First-principles data

1. Ba4OF6 (P42/nmc): HSE06 computed band gap 5.03 eV
2. BiCd2Li4Mg2Sb3 (Fmm2): PET-MAD-S 1.6 (machine-learned potential) volume 25.0 Å³/atom
3. Pd2Pt5Zn2 (C2/m): r2SCAN field gradient Vzz (Pd) 1.04 ×10²¹ V/m², quadrupole coupling size (Pd) 16.6 MHz, highest NQR line (Pd) 4.99 MHz, field gradient Vzz (Zn) -1.78 ×10²¹ V/m², field gradient's asymmetry (Zn) 0.69
4. GdPd2Si(001) (Pnma), t_film = 8.3 Å: PBEsol mean distance to the nearest neighbour 2.548 Å, distance between the film's outermost nuclei 6.807 Å, shortest distance between two atoms 2.364 Å
5. CdCu2GeSe2Te2 (Fmm2), 300 K: r2SCAN+rVV10 lattice thermal conductivity 3.7 W/(m K), isotopically pure lattice thermal conductivity 3.7 W/(m K), lattice thermal conductivity in 100 nm grains 1.9 W/(m K), lattice thermal diffusivity 2.4 mm²/s, isochoric heat capacity 1.57 MJ/(m³ K), heat capacity weighted anharmonic linewidth percent of frequency 2.7
6. ordered Ta0.5Nb0.5W0.5Mo0.5 (P4mm): r2SCAN shear modulus 80.2 GPa, Young's modulus 217 GPa, Poisson ratio 0.35, density 13.8 g/cm³, hydrostatic bulk modulus 242 GPa, universal anisotropy index 0.43 [measured: Ta0.5Nb0.5W0.5Mo0.5 (bcc, Im-3m): density 13.7 g/cm³; Ta0.5Nb0.5W0.5Mo0.5 (alloy, Im-3m): Young's modulus 220 GPa (296 K, static compression test)]
7. As4Sc8Se3 (C2/m): RPBE adsorption energy of N by RPBE -2.24 eV
8. CrF6In2 (P-1), 300 K: r2SCAN+U lattice thermal conductivity 1.5 W/(m K), isotopically pure lattice thermal conductivity 1.5 W/(m K), lattice thermal conductivity in 100 nm grains 1.4 W/(m K), lattice thermal diffusivity 0.65 mm²/s, isochoric heat capacity 2.38 MJ/(m³ K), heat capacity weighted anharmonic linewidth percent of frequency 5.9
9. AuGeN2V4 (P-6m2): r2SCAN states at the Fermi level per eV per atom of its element (V 3d) 0.76, states at the Fermi level per eV per atom of its element (Au 5d) 0.10, states at the Fermi level per eV per atom of its element (Ge 4s) 0.014, states at the Fermi level per eV per atom of its element (Ge 4p) 0.17, states at the Fermi level per eV per atom of its element (N 2p) 0.082
10. amorphous Al2O3/Pd3Al interface: r2SCAN with HSE06 band edges (remark: a learned potential made the glass; doubtful) hole barrier 3.659 eV
11. CuCl (Pa-3), holes: r2SCAN with spin–orbit coupling (remark: The undoped crystal's own electrons and holes change the coefficient by 10 μV/K or more up to 10¹⁸ per cm³ at 600 K and up to 10¹⁹ at 900 K, and the second set's often at heavier doping and lower temperature too. Those values, of which some even have their sign reversed, hang on the gap, and on giving electrons and holes the same relaxation time. r2SCAN usually makes a gap too narrow. HSE06 gives these bands a gap of 2.13 eV) highest power factor over relaxation time (300 K) 15 ×10¹⁰ W/(m K² s), highest power factor over relaxation time (600 K) 26 ×10¹⁰ W/(m K² s), highest power factor over relaxation time (900 K) 28 ×10¹⁰ W/(m K² s)
12. BLa3Sb (Pm-3m): r2SCAN density 6.12 g/cm³, energy above competing phases 230 meV/atom, cohesive energy 4.68 eV/atom, states at Fermi level 0.71 per eV per atom
13. BaCaF7Ga (P2/c): r2SCAN bulk over shear modulus 2.33, longitudinal sound speed 4.79 km/s, transverse sound speed 2.50 km/s, mean sound speed 2.80 km/s, Debye temperature 347 K, minimum lattice thermal conductivity 0.94 W/(m K)
14. interface between Ga(010) and NaF(001): r2SCAN+rVV10 (remark: this method failed a lab check: a work of adhesion's change between two substrates) work of separation 0.220 J/m², work of adhesion (at most twice the metal's surface energy) 0.218 J/m², contact angle 147 degrees
15. Au4CaHf (P4/mmm): r2SCAN field gradient Vzz (Ca) 0.13 ×10²¹ V/m², field gradient's asymmetry (Ca) 0.00, quadrupole coupling size (Ca) 0.124 MHz, highest NQR line (Ca) 0.027 MHz, field gradient Vzz (Hf) -5.01 ×10²¹ V/m², field gradient's asymmetry (Hf) 0.00
16. BHf5N4 (I4/m), under 1.5 GPa pressure: PBEsol lowest optical phonon at the zone centre (negative if imaginary) 128.9 cm⁻¹